First-principles data

With r2SCAN meta-GGA, we obtain for orthorhombic GaSc<sub>2</sub>Sn<sub>3</sub> [Amm2] a formation energy of -0.46 eV/atom.
With DFT (PBEsol), we obtain for orthorhombic Au<sub>2</sub>BiSn(100) [Pmmn] (4.4 Å film) (remark: doubtful) a work function of 4.13 eV.
Calculations on hexagonal CdSiSr [P6<sub>3</sub>/mmc] with BEEF-vdW yield a lowest optical phonon at the zone centre (negative if imaginary) of 43.19 cm⁻¹.
With r²SCAN+rVV10 and r²SCAN, we obtain for monoclinic AsCa<sub>3</sub>P [P2<sub>1</sub>/c] an electron Frohlich coupling of 0.801, an electron polaron binding of 26 meV, an electron polaron mass of 0.37 m_e, a hole Frohlich coupling of 1.58, a hole polaron binding of 51 meV and a hole polaron mass of 1.5 m_e.
Calculations on C6H16CaN14O10 [P-1] with r²SCAN+rVV10 yield an energy above hull of 262 meV/atom, a cohesive energy of 4.41 eV/atom and a density of 1.70 g/cm³.
With r²SCAN+rVV10, we obtain for rhombohedral CdCl<sub>8</sub>Mg<sub>3</sub> [R-3m] an electron density of states mass of 0.49 m_e, an effective density of conduction states at 300 K of 8.7e+18 per cm³, a distance to the next conduction band of 1.50 eV, a hole mass of 2.5 m_e, a hole density of states mass of 7.9 m_e and an effective density of valence states at 300 K of 5.6e+20 per cm³.
Calculations on orthorhombic Ge<sub>3</sub>Sn<sub>5</sub> [Fmm2] with HSE06 hybrid DFT (remark: doubtful: it includes the strain energy of another functional's geometry) yield a formation energy of 0.05 eV/atom.
Calculations on As on Se's site in wurtzite CdSe [P63mc] with HSE06 hybrid DFT yield an emission width at 300 K (electron capture at charge 0) of 0.32 eV.
With r2SCAN meta-GGA, we obtain for La2ZnSi [Imm2] a width of hyperbolic range of 0.00 eV and a mean interband ε2 from 800 to 2500 nm of 35.
Calculations on electrons in BaHfN2 [P4/nmm] with HSE06+SOC yield a Seebeck coefficient at 900 K (doping 1e+18 per cm³) of -572 μV/K, a Seebeck coefficient at 900 K (doping 1e+19 per cm³) of -374 μV/K, a Seebeck coefficient at 900 K (doping 1e+20 per cm³) of -186 μV/K and a Seebeck coefficient at 900 K (doping 1e+21 per cm³) of -83 μV/K.
With PBEsol+D3(BJ), we obtain for tetragonal CdMgO<sub>4</sub>Zn<sub>2</sub> [P-42m] a theoretical band gap of 0.75 eV.
Calculations on Rb2NaMnO4 [P21/m] with r²SCAN+U yield a gap slope with pressure of 12.1 meV/GPa, a theoretical gap slope with log volume of -0.41 eV, a theoretical least direct gap slope with log volume of -0.91 eV, a log moment slope with log volume of 0.08 and a hydrostatic bulk modulus of 33.8 GPa.
Calculations on Sr on the In site in brownmillerite In<sub>2</sub>O<sub>5</sub>Sr<sub>2</sub> [Ima2] (site 4b at 0.25 0.56 0.03, in the growth that favours it most) with r²SCAN with HSE06 band edges (remark: further charges may be stable) yield a formation energy with Fermi level in mid gap of 0.75 eV.
With r2SCAN meta-GGA, we obtain for KWO3 [Pm-3m] a shear modulus of 137 GPa and a Young's modulus of 343 GPa.
Calculations on rhombohedral CSe<sub>3</sub>Ta<sub>3</sub> [R-3] with r²SCAN+rVV10 yield a mean interband ε2 from 800 to 2500 nm of 18.
With r²SCAN+rVV10, we obtain for rhombohedral AlCr<sub>3</sub>Te<sub>8</sub>V [R3m] a log moment slope with log volume of 0.56 and a hydrostatic bulk modulus of 45.9 GPa.
With r²SCAN+rVV10 with HSE06 band edges, we obtain for Sn at the Bi position in orthorhombic Bi<sub>2</sub>La<sub>4</sub>S<sub>9</sub> [Pnma] (site 4c at 0.43 0.25 0.44, in the growth that favours it most) a formation energy with Fermi level in mid gap of 0.82 eV.
Calculations on monoclinic Mg<sub>8</sub>Pt<sub>2</sub>Sn [C2/m] with r2SCAN meta-GGA yield a bulk modulus of 57 GPa.
Calculations on tetragonal AlFe<sub>4</sub>Ir<sub>2</sub>Si [P-4m2] with r2SCAN meta-GGA (remark: metallic, and in good metals electrons carry most of the heat) yield a bulk over shear modulus of 3.11, a longitudinal sound speed of 5.18 km/s, a transverse sound speed of 2.46 km/s, a mean sound speed of 2.77 km/s, a Debye temperature of 355 K and a minimum lattice thermal conductivity of 1.0 W/(m K).
Calculations on TaFeB [P-62m] (double counting: fixed, kelvin: 600) with r²SCAN+DMFT at 600 K with a fixed double counting, paramagnetic yield a paramagnet's gap by DMFT of 0.0 eV.
With PET-OMat-S+D3(BJ) (machine-learned potential), we obtain for C6H8O2 [C2/c] (at 8 GPa) a volume of 6.7 Å³/atom. Experiment gives C6H8O2 (C2/c) at ambient pressure a volume of 9.31 Å³/atom (150 K, diffraction).
With r²SCAN+U, we obtain for trigonal Br<sub>6</sub>CsLiU [P-31c] a mean electron effective mass of 27.00 m_e.
Calculations on Ba2In2O5 [Ima2] (+2% uniaxial strain along [010]) with r²SCAN+D3(BJ) (remark: doubtful) yield a hole mass (harmonic mean over directions) of 0.761 m_e.
Calculations on hexagonal AlAuB<sub>4</sub> [P6/mmm] (at 3 GPa) with r2SCAN meta-GGA yield a volume of 9.4 Å³/atom.